Laboratory data

formula & method & conventional cell volume [Å³] \\
\hline
LaCu3Mn4O12 (Im-3, Z = 2, 295 K, neutron or synchrotron X-ray diffraction) & experiment & 393.4 \\
Gd7CoI12 (R-3, hexagonal axes, Z = 3, 110 K, diffraction) & experiment & 2197 \\
Cu2MnSn (D0_3, Fm-3m, 16 atoms per cell) & experiment & 234.4 \\
YbAu (Pm-3m, 2 atoms per cell, diffraction) & experiment & 45.25 \\
GeO2 (α, quartz type (C8), P3121, Z = 3) & experiment & 121.8 \\
C7H5ClNO (P-1, Z = 2, 293 K, diffraction) & experiment & 343.4 \\
NiSbS (ullmannite, P213, Z = 4) & experiment & 206.5 \\
KSnC2O4F (P21/c, Z = 4, 273 K, diffraction) & experiment & 552.9 \\
Ba3BiIr2O9 (C2/c, Z = 4, diffraction) & experiment & 910.4 \\
Gd2Pt (Pnma, 12 atoms per cell, diffraction) & experiment & 306.2 \\
TcBr3 (Pmmn, 16 atoms per cell, 149 K, diffraction) & experiment & 422.2 \\
GeO2 (rutile, P42/mnm, 6 atoms per cell) & experiment & 55.06 \\
H11C6Cl3O2 (P21, Z = 2, 293 K, diffraction) & experiment & 472.6 \\
YbPt2 (Fd-3m, Z = 8, diffraction) & experiment & 429.7 \\
CdSe (cubic, F-43m, 8 atoms per cell) & experiment & 221.7 \\
Mg12Nd (β, body-centred tetragonal, I4/mmm, Z = 2, precipitate in aged Mg alloy) & experiment & 630.3 \\